{"formula": "Ta3TiB4", "sg": "Pmm2", "xc": "r²SCAN", "density of states within about 0.2 eV of the Fermi level [states/eV per atom]": 0.234}
{"formula": "Sn2NiSrSi", "sg": "I4mm", "xc": "GGA-PBEsol", "density of states within about 0.2 eV of the Fermi level [states/eV per atom]": 0.308, "shear modulus (Hill average) [GPa]": 39.20, "Young's modulus (Hill average) [GPa]": 100.1, "elastic constant C11 [GPa]": 119.2, "elastic constant C12 [GPa]": 51.70, "elastic constant C13 [GPa]": 52.19}
{"formula": "SnInCu6", "sg": "P-6m2", "xc": "HSE", "density of states within about 0.2 eV of the Fermi level [states/eV per atom]": 0.243}
{"formula": "Pd2GdSi2", "sg": "I4/mmm", "case": "under uniaxial strain of -3% in the [001] direction", "xc": "r²SCAN", "density of states within about 0.2 eV of the Fermi level [states/eV per atom]": 0.425, "spin polarisation near the Fermi level [%]": -8.96, "largest spin moment on one atom [μB]": 6.821, "energy relative to the unstrained cell [meV/atom]": 5.842, "uniaxial stress, positive in tension [GPa]": -3.723}
{"formula": "SnInMgSb", "sg": "P4mm", "xc": "r2SCAN-L", "remark": "doubtful", "density of states within about 0.2 eV of the Fermi level [states/eV per atom]": 0.383, "mean Fermi velocity [10⁵ m/s]": 9.108}
{"formula": "fcc Pt", "xc": "r²SCAN", "density of states within about 0.2 eV of the Fermi level [states/eV per atom]": 1.798, "mean Fermi velocity [10⁵ m/s]": 4.224, "shear modulus (Hill average) [GPa]": 57.57, "Young's modulus (Hill average) [GPa]": 161.0, "elastic constant C11 [GPa]": 321.4, "elastic constant C12 [GPa]": 236.4, "experiment": "shear modulus = 61 GPa (polycrystal, 291 K, pure, cast), Young's modulus = 171 GPa (fcc, 293 K, static), C11 = 347 GPa (fcc), C12 = 251 GPa (cubic, single crystal, 298 K)"}
{"formula": "AgMgSe2O6", "sg": "C2/m", "xc": "SCAN", "density of states within about 0.2 eV of the Fermi level [states/eV per atom]": 0.238}
{"formula": "Ag8Al", "sg": "I4/mmm", "case": "-3% biaxial strain in the (110) plane", "xc": "GGA-PBEsol", "density of states within about 0.2 eV of the Fermi level [states/eV per atom]": 0.277, "mean in-plane stress, positive in tension [GPa]": -3.501}
{"formula": "Zr3Sc", "sg": "P4/mmm", "xc": "vdW-DF-cx", "density of states within about 0.2 eV of the Fermi level [states/eV per atom]": 1.513, "mean Fermi velocity [10⁵ m/s]": 2.665}
{"formula": "RuY", "sg": "Pm-3m", "case": "under uniaxial strain of -2.25% in the [111] direction", "xc": "HSE", "density of states within about 0.2 eV of the Fermi level [states/eV per atom]": 0.479, "mean Fermi velocity [10⁵ m/s]": 9.025, "energy relative to the unstrained cell [meV/atom]": 2.869, "uniaxial stress, positive in tension [GPa]": -2.215}
{"formula": "Fe6PtPdIr2", "sg": "P4mm", "xc": "LDA", "remark": "not the ground state", "density of states within about 0.2 eV of the Fermi level [states/eV per atom]": 1.211, "spin polarisation near the Fermi level [%]": -4.78, "largest spin moment on one atom [μB]": 2.540}
{"formula": "OsNaOBr4", "sg": "C2/m", "xc": "rev-vdW-DF2", "remark": "doubtful: the average over energy may be far from the value at the Fermi level itself, and can even change the other way", "density of states within about 0.2 eV of the Fermi level [states/eV per atom]": 0.863}
{"formula": "Zr2NbTe3SSe2", "sg": "Cm", "xc": "optB88-vdW", "density of states within about 0.2 eV of the Fermi level [states/eV per atom]": 0.481}
{"formula": "Zn2IrMg2", "sg": "C2/c", "xc": "r2SCAN-L", "density of states within about 0.2 eV of the Fermi level [states/eV per atom]": 0.376}
{"formula": "delafossite CoPdO2", "sg": "R-3m", "case": "+1.2% biaxial strain parallel to (0001)", "xc": "r2SCAN+SOC", "density of states within about 0.2 eV of the Fermi level [states/eV per atom]": 0.126, "energy relative to the unstrained cell [meV/atom]": 3.697, "mean in-plane stress, positive in tension [GPa]": 4.718}
{"formula": "NiCoTe2O2", "sg": "P4mm", "case": "+2.4% biaxial strain in (001), no Poisson relaxation", "xc": "GGA-PBEsol", "density of states within about 0.2 eV of the Fermi level [states/eV per atom]": 0.699, "spin polarisation near the Fermi level [%]": 2.00, "largest spin moment on one atom [μB]": 0.540, "mean in-plane stress, positive in tension [GPa]": 6.113}
{"formula": "Ni2TaB4", "sg": "Immm", "xc": "GGA-PBEsol", "density of states within about 0.2 eV of the Fermi level [states/eV per atom]": 0.390, "shear modulus (Hill average) [GPa]": 143.2, "Young's modulus (Hill average) [GPa]": 368.9, "Poisson's ratio (Hill average)": 0.288, "longitudinal speed of sound in a polycrystal [km/s]": 7.098, "transverse speed of sound in a polycrystal [km/s]": 3.874}
{"formula": "L12-ordered Pt3Cr", "xc": "AM05", "density of states within about 0.2 eV of the Fermi level [states/eV per atom]": 1.196, "spin polarisation near the Fermi level [%]": 58.96, "largest spin moment on one atom [μB]": 2.650, "experiment": "ordered moment = 2.88 μB (for Cr, polarized neutron diffraction)"}
{"formula": "L12 TiPd3", "sg": "Pm-3m", "case": "+1.5% biaxial strain in the (111) plane", "xc": "HSE", "remark": "doubtful: the average over energy may be far from the value at the Fermi level itself, and can even change the other way", "density of states within about 0.2 eV of the Fermi level [states/eV per atom]": 0.316}
{"formula": "MgCuP", "sg": "P-62m", "xc": "r2SCAN+rVV10", "density of states within about 0.2 eV of the Fermi level [states/eV per atom]": 0.014}
{"formula": "TaCu3", "sg": "P-6m2", "xc": "rMS-RPBEl", "density of states within about 0.2 eV of the Fermi level [states/eV per atom]": 0.513, "mean Fermi velocity [10⁵ m/s]": 5.535}
{"formula": "Fe2CrCSn", "sg": "P4/mmm", "xc": "MGGAC", "density of states within about 0.2 eV of the Fermi level [states/eV per atom]": 0.697, "spin polarisation near the Fermi level [%]": -44.76, "largest spin moment on one atom [μB]": 2.143}
{"formula": "TiSe3", "sg": "Cmcm", "xc": "r²SCAN", "density of states within about 0.2 eV of the Fermi level [states/eV per atom]": 0.068}
{"formula": "Pt3Ir", "sg": "I4/mmm", "xc": "HSE03", "density of states within about 0.2 eV of the Fermi level [states/eV per atom]": 1.066, "mean Fermi velocity [10⁵ m/s]": 4.076}
{"formula": "Cu2Ti", "sg": "P6/mmm", "xc": "r2SCAN+D3(BJ)-ATM", "density of states within about 0.2 eV of the Fermi level [states/eV per atom]": 0.641, "mean Fermi velocity [10⁵ m/s]": 4.389}
{"formula": "CoNiO2", "sg": "R-3m", "case": "lattice parameters set to PtCoO2 values", "xc": "PBEsol+SOC", "density of states within about 0.2 eV of the Fermi level [states/eV per atom]": 0.980, "largest spin moment on one atom [μB]": 0.660, "largest orbital moment on one atom, in size [μB]": 0.080}
{"formula": "Zn2LaBaSi2", "sg": "P-3m1", "xc": "GGA-PBEsol", "density of states within about 0.2 eV of the Fermi level [states/eV per atom]": 0.634, "shear modulus (Hill average) [GPa]": 43.47, "Young's modulus (Hill average) [GPa]": 106.2, "elastic constant C11 [GPa]": 138.6, "elastic constant C12 [GPa]": 31.98, "elastic constant C13 [GPa]": 35.56}
{"formula": "Cd2Sn2SeTe3", "sg": "R3m", "case": "on the lattice of Pb2Sn2SeTe3", "xc": "GGA-PBEsol", "remark": "doubtful: the cells may differ in a second way, such as a distortion that only some of them made, so their differences needn't come from the stated change", "density of states within about 0.2 eV of the Fermi level [states/eV per atom]": 0.102}
{"formula": "Pt6MnCr", "sg": "P4/mmm", "xc": "LAK", "density of states within about 0.2 eV of the Fermi level [states/eV per atom]": 0.904, "spin polarisation near the Fermi level [%]": 47.43, "largest spin moment on one atom [μB]": 4.088}
{"formula": "SbBN2", "sg": "P2_1/m", "xc": "rev-vdW-DF2", "remark": "doubtful", "density of states within about 0.2 eV of the Fermi level [states/eV per atom]": 0.100}
{"formula": "Zr2CoNiSi2", "sg": "C2/m", "case": "+1.5% uniaxial strain along [100], other dimensions held", "xc": "HSE12s", "density of states within about 0.2 eV of the Fermi level [states/eV per atom]": 0.369, "energy relative to the unstrained cell [meV/atom]": 3.441, "uniaxial stress, positive in tension [GPa]": 4.960}
{"formula": "Pb5In2", "sg": "R-3m", "xc": "LDA", "density of states within about 0.2 eV of the Fermi level [states/eV per atom]": 0.506}